Computed values

Task: estimate the HSE06 hybrid DFT result for Cl on O's site next to a vacancy of O in monoclinic ZrO2 (P21/c) (remark: Cl_O–v_O(+5) may not be converged; the host may rearrange around Cl_O(+3)).
Answer: pairing energy (> 0 is attractive) for Fermi level at the host's own trapped hole's level -0.17 eV

Q: What does PET-MAD-S 1.6+D3(BJ) (machine-learned potential) give for BeHgS$_{2}$ (#115)?
A: The K$_{0}$ is 78 GPa.

Task: estimate the r²SCAN with HSE06 band edges result for a tellurium vacancy in Sr$_{2}$MgTeO$_{6}$ (#12).
Answer: unpaired-spin count for q = +4 0.00, unpaired-spin count for q = +3 1, unpaired-spin count for q = +2 0.00, unpaired-spin count for q = 0 0.00, unpaired-spin count for q = -1 1 and unpaired-spin count for q = -2 0.00

Q: What does r²SCAN+SOC give for Ti$_{2}$VC$_{3}$ (#71)?
A: The N(E) within ~0.2 eV of E$_{F}$ is 0.321 states/eV per atom.

Task: estimate the HSE06+D3 result for Zn$_{3}$WN$_{4}$ (#31).
Answer: calculated minimum direct energy gap 4.18 eV, theoretical density 7.56 g/cm³ and ΔE vs. competing phases -88 meV per atom

Task: estimate the r²SCAN+rVV10 result for C$_{12}$H$_{12}$B$_{2}$F$_{4}$N$_{4}$O (#4).
Answer: electron effective mass m* 11.00 m_0

Q: What does r²SCAN+D3(BJ) give for PdCu2Zn2 (R-3m)?
A: The E$_{form}$ is -0.25 eV/atom.

Task: estimate the r2SCAN meta-GGA result for YCu$_{2}$Zn$_{4}$ (#139).
Answer: unscreened free-carrier plasma energy ħω_p 5.40 eV, minimum principal-axis bare plasma energy ħω_p,min 5.07 eV, first (lowest) plasmon energy 13.57 eV, Q$_{LSP}$ (−ε′/ε″) at 633 nm 0.21, solar absorptance of an opaque sample 39 % and T$_{lum}$ (film thickness 10 nm) 25 %

Task: estimate the AM05 result for HfZrV2Sn2 (Cmcm) (remark: doubtful: it includes the strain energy of another functional's geometry).
Answer: E$_{form}$ -0.26 eV/atom

Task: estimate the r²SCAN+SOC result for calcium zirconium oxide (CaZrO$_{3}$) (#148).
Answer: r²SCAN bandgap including SOC 5.39 eV

Task: estimate the PET-OMat-S (machine-learned potential) result for InB4P4Sb (I-4).
Answer: K$_{0}$ 116 GPa

Task: estimate the HSE06 hybrid DFT result for the (010) surface of In3AlN2As2 (Cm) (7.3 Å film).
Answer: surface ionization potential 5.09 eV

Q: What does r²SCAN+rVV10 give for the monoclinic In$_{2}$Ge$_{2}$O$_{7}$(010)/trigonal SrMg$_{2}$As$_{2}$(0001) interface?
A: The work of separation (WoS) is 1.73 J/m², the minimum atom–atom distance between film and substrate is 1.94 Å and the interface dipole potential is 0.84 eV.

Q: What does r2SCAN meta-GGA give for the (0001) face of La$_{3}$Nd$_{2}$Ge$_{3}$ (#193)?
A: The work function is 2.29 eV.

Q: What does r²SCAN+rVV10 shifted to the HSE06 gap give for CdTe (Pmmn)?
A: The n$_{∞}$ is 2.79, the electronic dielectric constant is 7.81, the n(589 nm) is 3.28, the Δn(λ → ∞) is 0.053, the refractive-index anisotropy at 589 nm is 0.128 and the energy at which direct absorption first reaches 1 per micrometre is 1.76 eV.
Measurements on CdTe (F-43m) find a refractive index of 2.84 (at 1000 nm, 295 K). Measurements on CdTe (phase not stated) find an electronic permittivity of 7.2 (single crystal, 80 K, polished on pitch, infrared reflectivity).

Q: What does r²SCAN+SOC give for p-type carriers in AgInP$_{2}$Se$_{6}$ (#163) (remark: The undoped crystal's own electrons and holes change the coefficient by 10 μV/K or more up to 10¹⁹ per cm³ at 900 K, and the second set's often at heavier doping and lower temperature too. Those values hang on the gap, and on giving electrons and holes the same relaxation time. r2SCAN usually makes a gap too narrow. HSE06 gives these bands a gap of 1.42 eV)?
A: The maximum power factor per unit relaxation time (PF/τ) at 300 K is 15 ×10¹⁰ W/(m K² s), the maximum power factor per unit relaxation time (PF/τ) at 600 K is 24 ×10¹⁰ W/(m K² s) and the maximum power factor per unit relaxation time (PF/τ) at 900 K is 27 ×10¹⁰ W/(m K² s).

Task: estimate the r2SCAN meta-GGA result for MgH$_{2}$F$_{6}$ (#15).
Answer: hole mass 8° off the a-axis 20 m_0

Task: estimate the HSE06 hybrid DFT result for the (110) face of In$_{2}$TeS$_{4}$ (#87) (outermost layer a half layer of Te, subsurface S, from the bulk band edges).
Answer: conduction band minimum below the vacuum level 3.68 eV

Q: What does DFT-LDA give for phosphorus replacing sulfur (next to 4 Cd) in Cd$_{3}$HgS$_{2}$Te$_{2}$ (#160) (on 1 of 8 sublattice sites)?
A: The calculated gap between the highest occupied and lowest unoccupied levels is 0.000 eV.

Task: estimate the r²SCAN+rVV10 result for amorphous Sn/Zn-doped In$_{2}$O$_{3}$ (11 cation % Sn and 8 cation % Zn) (remark: a learned potential made the glass).
Answer: minimum thermal conductivity κ$_{min}$ at 300 K from the Cahill model 0.88 W m⁻¹ K⁻¹, high-temperature limit of the Cahill-Pohl minimum thermal conductivity 0.97 W m⁻¹ K⁻¹, longitudinal sound velocity v$_{l}$ 4.92 km s⁻¹ and transverse acoustic velocity 2.42 km s⁻¹

Task: estimate the r2SCAN meta-GGA result for LiRhS$_{4}$ (#14).
Answer: S–S nearest-neighbor distance 2.08 Å, Rh–S nearest-neighbor distance 2.38 Å and Li–S nearest-neighbor distance 2.44 Å

Q: What does HSE06 hybrid DFT give for aluminum replacing gallium next to tin replacing indium in IGZO (InGaZnO$_{4}$) (#10) (atomically ordered alloy)?
A: The total magnetic moment in charge state +1 is 0 μ_B.

Task: estimate the r2SCAN meta-GGA result for YIr3Zn2 (P6/mmm).
Answer: density of states at the Fermi energy 0.77 per eV per atom

Q: What does HSE06 hybrid DFT give for barium replacing potassium in KNaS (#62) (remark: further charges may be stable)?
A: The ε(+/0) − E$_{v}$ is 3.54 eV and the E$_{c}$ − ε(+/0) is 0.07 eV.

Q: What does r2SCAN meta-GGA give for TmTl3 (Pm-3m)?
A: The free-carrier plasma frequency is 6.85 eV, the Fermi-surface rms average of v$_{F}$ is 9.96 ×10⁵ m/s and the product of electrical resistivity ρ and carrier mean free path λ is 11.2 ×10⁻¹⁶ Ω m².

Q: What does r²SCAN+rVV10 give for K2NaScBi2 (Ibam)?
A: The 3p-projected electron count per K site in the occupied bands is 6.0, the barycentre of the filled part of the K 3p band referenced to the valence band edge E$_{v}$ is -14.78 eV, the 3d-projected electron count per Sc site in the occupied bands is 1.6, the barycentre of the filled part of the Sc 3d band referenced to the valence band edge E$_{v}$ is -1.12 eV, the 6s-projected electron count per Bi site in the occupied bands is 1.8 and the barycentre of the filled part of the Bi 6s band referenced to the valence band edge E$_{v}$ is -9.83 eV.

Task: estimate the r2SCAN meta-GGA result for ScHf$_{2}$Ga$_{2}$ (#127).
Answer: free-carrier plasma frequency 2.89 eV, Fermi-surface rms average of v$_{F}$ 3.04 ×10⁵ m/s, product of electrical resistivity ρ and carrier mean free path λ 19.2 ×10⁻¹⁶ Ω m², smallest intraband plasma frequency 2.82 eV, plasma frequency along the direction where it is highest 3.03 eV and product of resistivity and electron mean free path along the most favourable axis 16.5 ×10⁻¹⁶ Ω m²

Task: estimate the r²SCAN shifted to the HSE06 gap result for Ba$_{2}$SnOF$_{6}$ (#9).
Answer: n$_{∞}$ 1.57, electronic dielectric constant 2.48, n(589 nm) 1.59, Δn(λ → ∞) 0.028, refractive-index anisotropy at 589 nm 0.029 and Abbe's number 75

Q: What does vdW-DF3-opt2 give for Ti$_{2}$RhAl$_{8}$ (#123)?
A: The calculated VBM–CBM gap is 0.00 eV.

Task: estimate the r²SCAN+rVV10 result for NaTlTcCl6 (P-31c).
Answer: VB1–VB2 splitting in the spin channel of the VBM 0.00 eV

Q: What does r²SCAN shifted to the HSE06 gap give for KCd$_{2}$RhF$_{8}$ (#10)?
A: The principal refractive index at 589 nm (13° from a) is 1.58, the refractive index along the b axis at 589 nm is 1.60 and the refractive index at 12° from [001] at a wavelength of 589 nm is 1.62.

Q: What does r²SCAN+rVV10 give for Th$_{2}$AmAs$_{3}$ (#71)?
A: The volume per atom is 26.9 Å³/atom.